crystal	symmetry	experiment	functional	bulk modulus B [GPa]
RuHf2B2	P4/mbm, No. 127	-	r2SCAN	229
gamma-Ge3N4	Fd-3m	bulk modulus = 322 GPa (laser ultrasonics)	r2SCAN	247
Co2YbGe2	I4/mmm, No. 139	-	r2SCAN	98.5
Ba5Bi5O13	C2	-	r2SCAN	47.9
CdMgGe2P4	I-4, No. 82	-	r2SCAN	72.6
Au2BaGeTe2S2	C2, No. 5	-	r²SCAN+rVV10	24.9
MoLaO5	P2_1/c, No. 14	-	r2SCAN	40.1
Al3IrHf3Ge2	P-62m, No. 189	-	r2SCAN	141